Calculated properties

According to SevenNet-0 (machine-learned potential), Al<sub>2</sub>GeSe (I-42d, No. 122) (+3% biaxial strain in the (001) plane) has a volume of 24.2 Å³/atom.
At the HSE06 hybrid DFT level, ScCdNi<sub>4</sub> (F-43m, No. 216) shows a volume of 13.3 Å³/atom.
At the PET-OMat-S (machine-learned potential) level, Hf<sub>2</sub>ZrScNb<sub>4</sub> (Cmm2, No. 35) (2 + 2 superlattice) shows a volume of 20.6 Å³/atom.
According to r²SCAN+rVV10, Rb2SrSnBr6 (P21/c) has a volume of 36.6 Å³/atom.
According to GGA-PBEsol, CdHg<sub>4</sub>Te<sub>5</sub> (Imm2, No. 44) has a volume of 34.4 Å³/atom.
According to GGA-PBEsol, BaV<sub>3</sub>O<sub>8</sub> (C2/m, No. 12) has a volume of 15.0 Å³/atom.
According to r2SCAN meta-GGA, Sc2Ni3Al (P63/mmc) has a volume of 14.3 Å³/atom.
When NiTi (P21/m) is measured, the volume is 13.68 Å³/atom (diffraction). At the mBEEF level, B2 NiTi shows a volume of 13.2 Å³/atom.
According to r2SCAN meta-GGA, YScAl<sub>6</sub> (P4/mmm, No. 123) has a volume of 18.1 Å³/atom.
At the r2SCAN meta-GGA level, Ba3Pd2Cu2 (C2/m) shows a volume of 28.3 Å³/atom.
According to r²SCAN+rVV10, Na<sub>2</sub>LiTlCl<sub>6</sub> (R3, No. 146) has a volume of 24.7 Å³/atom.
According to r2SCAN meta-GGA, MgZrRh2 (P4/mmm) has a volume of 16.3 Å³/atom.
According to r2SCAN meta-GGA, Y5Pd4Al (P4/mmm) has a volume of 21.9 Å³/atom.
At the MS0 level, Li<sub>2</sub>AlF<sub>5</sub> (P4/mmm, No. 123) shows a volume of 12.1 Å³/atom.
According to r2SCAN meta-GGA, MnFe<sub>14</sub>Al (Cmmm, No. 65) has a volume of 11.9 Å³/atom.
At the r2SCAN meta-GGA level, Rb3ErF6 (Fm-3m) shows a volume of 21.5 Å³/atom.
According to r2SCAN meta-GGA, BaPdSn<sub>4</sub> (Cmcm, No. 63) has a volume of 26.9 Å³/atom.
At the r²SCAN+rVV10 level, Sr<sub>8</sub>AuBi<sub>5</sub> (I-4, No. 82) shows a volume of 36.3 Å³/atom.
At the r2SCAN meta-GGA level, BeCdSe2 (Pmn21) shows a volume of 22.3 Å³/atom.
At the r²SCAN+SOC level, YScCS (R3m, No. 160) shows a volume of 17.1 Å³/atom.
At the r2SCAN meta-GGA level, YWC<sub>2</sub> (Pnma, No. 62) shows a volume of 13.0 Å³/atom.
At the MACE-MPA-0+D3(BJ) (machine-learned potential) level, KMg<sub>4</sub>Sb<sub>3</sub> (R-3m, No. 166) (+1% biaxial strain in the (0001) plane) shows a volume of 29.2 Å³/atom.
At the MACE-MPA-0 (machine-learned potential) level, Mg2AlBiO6 (R3) shows a volume of 11.1 Å³/atom.
At the r2SCAN meta-GGA level, VGe (Pm-3m, No. 221) shows a volume of 15.0 Å³/atom.